GGA-PBEsol gives Ba2 O6 W1 Zn1 (I4/mmm) (on the lattice of Sr2ZnWO6) a frequency of the lowest Γ-point optical mode (negative values denote imaginary frequencies) of 99.57 cm-1, an average ε_∞ of 5.076, a direction-averaged n(0) of 2.253 and a linear birefringence (e-ray index minus o-ray index) of -0.003.
GGA-PBEsol predicts that B2 Fe1 Re1 (Amm2) has a frequency of the lowest Γ-point optical mode (negative values denote imaginary frequencies) of 156.8 cm-1.
GGA-PBEsol predicts that ordered Ga0.5Al0.5Sb (C2/m) has a frequency of the lowest Γ-point optical mode (negative values denote imaginary frequencies) of 36.42 cm-1, an average lattice thermal conductivity at room temperature of 14.84 W/(m K) and a mean κ_lat of the monoisotopic crystal at room temperature of 15.07 W/(m K).
GGA-PBEsol gives Ag1 Cl6 Ta1 (R-3) (+1.5% biaxial strain in the (0001) plane, other dimensions held) a frequency of the lowest Γ-point optical mode (negative values denote imaginary frequencies) of 43.53 cm-1.
GGA-PBEsol predicts that O2 Pb1 V1 (R-3m) (+3% uniaxial strain along [1-100]) has a frequency of the lowest Γ-point optical mode (negative values denote imaginary frequencies) of 31.91 cm-1.
r²SCAN gives Br6 Cd1 Ge1 (R-3) (on the lattice of CdSiBr6) a frequency of the lowest Γ-point optical mode (negative values denote imaginary frequencies) of 47.96 cm-1.
HSE06 predicts that O2 Sb1 Sc6 Ta1 (Fm-3m) (on the lattice of Sc6TaNbO2) has a frequency of the lowest Γ-point optical mode (negative values denote imaginary frequencies) of 65.57 cm-1.
GGA-PBEsol gives As1 Br3 Sr3 (Pm-3m) a frequency of the lowest Γ-point optical mode (negative values denote imaginary frequencies) of 32.04 cm-1, an average ε_∞ of 5.052, a direction-averaged n(0) of 2.248 and a linear birefringence (e-ray index minus o-ray index) of 0.000.
SevenNet-l3i5 (machine-learned potential) gives O1 Sc2 Si2 Sr2 (I4/mmm) a frequency of the lowest Γ-point optical mode (negative values denote imaginary frequencies) of 17.59 cm-1.
MACE-MPA-0+D3(BJ) (machine-learned potential) predicts that RhO2F6 (P-1) has a frequency of the lowest Γ-point optical mode (negative values denote imaginary frequencies) of 45.49 cm-1.
GGA-PBEsol predicts that Bi2 O2 Se1 (I4/mmm) has a frequency of the lowest Γ-point optical mode (negative values denote imaginary frequencies) of 55.48 cm-1.
PET-OMat-S (machine-learned potential) gives Au1 Cu2 Sn2 (P3m1) a frequency of the lowest Γ-point optical mode (negative values denote imaginary frequencies) of 37.23 cm-1.
PET-OMAD-S (machine-learned potential) predicts that Sr4MgTe5 (R-3m) has a frequency of the lowest Γ-point optical mode (negative values denote imaginary frequencies) of 38.56 cm-1.
r²SCAN predicts that Ir1 O6 Rh1 Sr1 (P312) has a frequency of the lowest Γ-point optical mode (negative values denote imaginary frequencies) of 78.24 cm-1.
SevenNet-l3i5 (machine-learned potential) gives Cs1 S2 Tb1 (P6_3/mmc) a frequency of the lowest Γ-point optical mode (negative values denote imaginary frequencies) of 32.07 cm-1.
In experiments on SnSe2 (P-3m1), the thermal conductivity is 6.9 W/(m K) (single crystal, in the basal plane, 300 K, laser flash). rVV10 predicts that 1T-SnSe2 has a frequency of the lowest Γ-point optical mode (negative values denote imaginary frequencies) of 118.2 cm-1 and an in-plane (⊥ c) lattice thermal conductivity at room temperature of 5.207 W/(m K).
Stillinger-Weber (force field) predicts that Cd1 Hg1 S1 Te1 (P3m1) (+1% biaxial strain in the (11-20) plane) has a frequency of the lowest Γ-point optical mode (negative values denote imaginary frequencies) of 59.58 cm-1.
HSE06+D3(BJ) predicts that Hf3 Pt1 Se8 (P-3m1) (-0.8% biaxial strain in the (0001) plane) has a frequency of the lowest Γ-point optical mode (negative values denote imaginary frequencies) of 20.36 cm-1.
GGA-PBEsol predicts that Mo2 Si3 Ti1 (Amm2) (+1.5% uniaxial strain along [010], other dimensions held) has a frequency of the lowest Γ-point optical mode (negative values denote imaginary frequencies) of 98.60 cm-1.
r2SCAN+D4 predicts that Br2 C4 F6 Te1 (C2/c) has a frequency of the lowest Γ-point optical mode (negative values denote imaginary frequencies) of 21.17 cm-1, an average ε_∞ of 2.955 and a direction-averaged n(0) of 1.719.
GGA-PBEsol gives In3GaP3Sb (Pmm2) a frequency of the lowest Γ-point optical mode (negative values denote imaginary frequencies) of 40.58 cm-1, an average lattice thermal conductivity at room temperature of 12.05 W/(m K) and a mean κ_lat of the monoisotopic crystal at room temperature of 12.15 W/(m K).
BEEF-vdW gives S (C2/m) a frequency of the lowest Γ-point optical mode (negative values denote imaginary frequencies) of -75.39 cm-1.
GGA-PBEsol predicts that Al5 As1 P3 Sb1 (R3m) has a frequency of the lowest Γ-point optical mode (negative values denote imaginary frequencies) of 45.65 cm-1 and an in-plane (⊥ c) lattice thermal conductivity at room temperature of 28.95 W/(m K).
PET-MAD-S 1.6 (machine-learned potential) predicts that C1 N1 Ta1 W1 (P3m1) (remark: doubtful: it relaxed to a cell whose proportions differ from the given one's by over 8%) has a frequency of the lowest Γ-point optical mode (negative values denote imaginary frequencies) of 79.87 cm-1.